DFT results

VRh2Pt4 (space group C2/m) was studied in r2SCAN, where its E above hull equals 50 meV per atom, its E_coh per atom equals 5.77 eV/atom, its Fermi-level density of states equals 0.97 per eV per atom, its Sommerfeld constant without mass enhancement equals 16.03 mJ/(mol K²), its ρ equals 17.01 g/cm3 and its cohesive energy per atom with spin-orbit coupling (SOC) equals 5.41 eV/atom.
Within r2SCAN+U, SrBiFeTiO6 (space group R3) is found to have a constant-volume heat capacity (Cv, 50 K) of 37 J/(mol K), a constant-volume heat capacity (Cv, 100 K) of 90 J/(mol K), a constant-volume heat capacity (Cv, 200 K) of 165 J/(mol K), a constant-volume heat capacity (Cv, 298 K) of 201 J/(mol K), a constant-volume heat capacity (Cv, 600 K) of 235 J/(mol K) and a constant-volume heat capacity (Cv, 1000 K) of 244 J/(mol K).
Within r2SCAN, TiV₂Co₉ (space group P4/mmm) is found to have an E above hull of 39 meV per atom, an E_coh per atom of 4.79 eV/atom, a Fermi-level density of states of 0.77 per eV per atom, a Sommerfeld constant without mass enhancement of 21.7 mJ/(mol K²) and a ρ of 8.49 g/cm3.
Within r2SCAN, harmonic, at constant volume, Li₂Zr₃N₄ (space group R3̄m) is found to have a harmonic vibrational heat capacity at 298 K calculated with r2SCAN of 169.2 J/(mol K).
Within r2SCAN+rVV10, La₃MgBi₅ (space group P6₃/mcm) is found to have an E above hull of 46 meV per atom, an E_coh per atom of 3.92 eV/atom, a Fermi-level density of states of 0.57 per eV per atom, a Sommerfeld constant without mass enhancement of 12.06 mJ/(mol K²), a ρ of 9.06 g/cm3 and a formation energy per atom including spin-orbit coupling of -0.933 eV/atom.
Measurements on RuB2 (Pmmn) find a Sommerfeld coefficient of 1.65 mJ/(mol K²) (from 0.085 to 3 K, from the heat capacity, on a polycrystal). ReB2-type RuB₂ was studied in PBEsol+DMFT, where its Sommerfeld coefficient γ equals 3.018 mJ/(mol K²).
rhombohedral LaAlO₃ (space group R3̄c) was studied in r2SCAN, harmonic, where its first phonon band gap edge ratio from r2SCAN (upper/lower, 1 when there is no gap) equals 1.02, its r2SCAN ZPE equals 69.6 meV per atom and its phonon entropy at 298 K calculated with r2SCAN equals 90.0 J/(mol K).
Within r2SCAN, Ti3ZnAl (space group Cmcm) is found to have an E above hull of 23 meV per atom, an E_coh per atom of 4.11 eV/atom, a Fermi-level density of states of 0.46 per eV per atom, a Sommerfeld constant without mass enhancement of 5.45 mJ/(mol K²) and a ρ of 4.86 g/cm3.
An ultrathin sheet of NiSe (space group P3̄m1) (1 layer) was studied in PBEsol+DMFT, where its Sommerfeld coefficient γ equals 4.492 mJ/(mol K²).
La₃CuO₆ (space group P2/m) was studied in r2SCAN, where its vibrational entropy at 50 K equals 17 J/(mol K), its vibrational entropy at 100 K equals 62 J/(mol K), its vibrational entropy at 200 K equals 156 J/(mol K), its vibrational entropy at 298 K equals 231 J/(mol K), its vibrational entropy at 600 K equals 388 J/(mol K) and its vibrational entropy at 1000 K equals 511 J/(mol K).
Within r2SCAN, ordered Cd₀.₂Zn₀.₈O (space group I4̄m2) is found to have a constant-volume heat capacity (Cv, 50 K) of 9.4 J/(mol K), a constant-volume heat capacity (Cv, 100 K) of 19.2 J/(mol K), a constant-volume heat capacity (Cv, 200 K) of 33.2 J/(mol K), a constant-volume heat capacity (Cv, 298 K) of 40.4 J/(mol K), a constant-volume heat capacity (Cv, 600 K) of 47.2 J/(mol K) and a constant-volume heat capacity (Cv, 1000 K) of 48.8 J/(mol K).
TiTaAu₄ (space group P4/mmm) was studied in r2SCAN, where its E above hull equals 69 meV per atom, its E_coh per atom equals 4.62 eV/atom, its Fermi-level density of states equals 0.62 per eV per atom, its Sommerfeld constant without mass enhancement equals 8.76 mJ/(mol K²), its ρ equals 16.28 g/cm3 and its formation energy per atom including spin-orbit coupling equals -0.254 eV/atom.
Within PBEsol+DMFT, a (110) slab of Pd₈Si₂S (space group C2/m) (3.8 Å film) is found to have a Sommerfeld coefficient γ of 14.44 mJ/(mol K²).
Within r2SCAN, CuNbSe₂ (space group P2₁/m) is found to have an E above hull of 64 meV per atom, an E_coh per atom of 4.55 eV/atom, a Fermi-level density of states of 0.30 per eV per atom, a Sommerfeld constant without mass enhancement of 2.80 mJ/(mol K²) and a ρ of 6.90 g/cm3.
Within r2SCAN, Ti4NiBi2 (space group I4/mcm) is found to have an E above hull of 0.0 meV per atom, an E_coh per atom of 4.33 eV/atom, a Fermi-level density of states of 0.41 per eV per atom, a Sommerfeld constant without mass enhancement of 6.79 mJ/(mol K²), a ρ of 8.16 g/cm3 and a formation energy per atom including spin-orbit coupling of -0.316 eV/atom.
Within r2SCAN, La2Pd4AuSi3 (space group P-4m2) is found to have an E above hull of 71 meV per atom, an E_coh per atom of 5.01 eV/atom, a Fermi-level density of states of 0.55 per eV per atom, a Sommerfeld constant without mass enhancement of 13.0 mJ/(mol K²), a ρ of 8.57 g/cm3 and a formation energy per atom including spin-orbit coupling of -0.847 eV/atom.